First-principles data

La1 Sc3 Te6 (No. 11); r2SCAN+rVV10; B/G ratio: 2.07; longitudinal elastic wave velocity (vl): 3.93 km s⁻¹; transverse speed of sound: 2.13 km s⁻¹; average sound velocity: 2.38 km s⁻¹; Debye temperature: 228 K; minimal lattice thermal conductivity (k_min): 0.47 W/(m·K)
chalcopyrite CdGeP2 (I-42d), electrons; r2SCAN + SOC; largest ratio of power factor to scattering time at room temperature with a thermopower of at least 100 μV/K in magnitude: 11 ×10¹⁰ W/(m K² s)
Fe1 Nb1 V1 (No. 74), (010) biaxial strain, ε = -1.2%; DFT (PBEsol); V/N: 13.3 A^3/atom
Pt2 S7 Sn2 Te1 (No. 8); r2SCAN meta-GGA; cell parameter a: 12.52 Å; unit cell dimension b: 7.320 Å; c lattice constant: 7.365 Å; theoretical density: 5.822 g cm⁻³; average nearest-neighbor distance: 2.448 Å; lattice angle β of the conventional cell: 124.1 degrees
Be3 Ni2 Si1 (No. 157); r2SCAN meta-GGA; V/N: 9.3 A^3/atom
Al1 S3 Si1 (No. 162); r2SCAN+rVV10; EFG Vzz (Al): -0.23 ×10²¹ V/m²; EFG asymmetry (Al): 0.00; magnitude of e²qQ/h at the Al site: 0.822 MHz; frequency of the uppermost Al NQR line: 0.247 MHz; EFG Vzz (Si): -4.27 ×10²¹ V/m²; EFG asymmetry (Si): 0.00
C3 Ge1 Si10 (No. 160); r2SCAN+rVV10 (remark: doubtful: it includes the strain energy of another functional's geometry); ΔHf: 0.61 eV per atom
Ba2 La2 Se5 (No. 64), for T = 600 K; r2SCAN+rVV10; intragrain lattice thermal conductivity along a for a grain size of 100 nm: 0.67 W/(m·K); b-axis lattice thermal conductivity of a single 100 nm grain: 0.63 W/(m·K); intragranular κ_lat along the c axis (grain size 100 nm): 0.72 W/(m·K)
half-Heusler TaIrGe; r2SCAN + SOC; electronic band gap at the r2SCAN+SOC level: 1.12 eV [observed: band gap = 1.64 eV (cubic half-Heusler (LiAlSi-type), ceramic, 300 K, UV-vis diffuse reflectance)]
Ge1 Y1 Zn2 (No. 123); MN12-SX; near-Fermi-level density of states (DOS, window half-width ≈ 0.2 eV): 0.259 states/eV per atom; average vF: 10.53 10⁵ m/s
Mn5 Ru1 (No. 65); r2SCAN meta-GGA (remark: metallic, and in good metals electrons carry most of the heat); B/G ratio: 2.09; longitudinal elastic wave velocity (vl): 4.84 km s⁻¹; transverse speed of sound: 2.62 km s⁻¹; average sound velocity: 2.92 km s⁻¹; Debye temperature: 360 K; minimal lattice thermal conductivity (k_min): 0.96 W/(m·K)
Ga3 Hf4 Pt1 (No. 25); r2SCAN meta-GGA; cell parameter a: 3.832 Å; unit cell dimension b: 3.834 Å; c lattice constant: 10.17 Å
Co1 Ge1 Rh4 Zn2 (No. 123); r2SCAN + SOC; spin part of the magnetisation: 0.38 T
As1 C2 Hf4 Se1 (No. 187); r2SCAN meta-GGA; electron-phonon resistivity at 300 K: 26.8 μΩ·cm
Ga1 Ni2 O4 (No. 227), neutral Ni vacancy, Ni-rich growth conditions; r2SCAN+U; unrelaxed formation energy E_f: 5.55 eV
Ba1 Sc1 Te3 (No. 12); r2SCAN meta-GGA (remark: doubtful: it relaxed to a cell whose proportions differ from the given one's by over 8%); orientationally averaged effective hole mass (harmonic average): 0.599 m0; G_Hill: 11.13 GPa; VRH-averaged elastic modulus E: 28.85 GPa; Poisson's ratio (Voigt–Reuss–Hill average): 0.296; polycrystalline longitudinal sound velocity: 2.807 km s⁻¹; transverse wave speed cT in a polycrystalline solid: 1.510 km s⁻¹